First-principles data

crystal; space group; case; functional; result; experimental value
orthorhombic ScPb2NbO6; Amm2; neutral V(Pb) center, 30-atom cell; PBE; "mean outward displacement of first-shell atoms from the defect site 0.256 Å; greatest distance moved by any host atom 0.413 Å"; -
MoAlB MAB phase; Cmcm; -; PET-OMAD-S (machine-learned potential); bulk modulus K 200 GPa; bulk modulus = 232.9 GPa (layered orthorhombic MoAlB, ceramic, 300 K, resonant ultrasound spectroscopy)
CdCO3; P-62c; -; r2SCAN; "mass density 4.84 g cm⁻³; energy relative to competing phases 60 meV atom⁻¹; atomization energy per atom 4.89 eV/atom"; CdCO3 (otavite, R-3c): density = 4.96 g/cm³ (synthetic)
ScCBr; C2/m; -; r²SCAN+rVV10; "mass density 4.10 g cm⁻³; energy relative to competing phases 82 meV atom⁻¹; atomization energy per atom 5.66 eV/atom; D(E_F) 0.26 per eV per atom"; -
zincblende ZnS; -; -; LDA; conduction-band effective mass 0.17 m₀; electron mass = 0.2 m_e (infrared cyclotron resonance in pulsed fields)
monoclinic PtNiGeSi; Pm; -; r2SCAN; electronic DOS in a window of about ±0.4 eV centered on the Fermi energy 0.318 states/eV per atom; -
RbTl2BSe3; P21/m; -; r²SCAN+rVV10; atomic volume 28.4 Å³/atom; -
cubic PbS; Pm-3m; -; r²SCAN+rVV10; magnetization M 0.00 μ_B/atom; -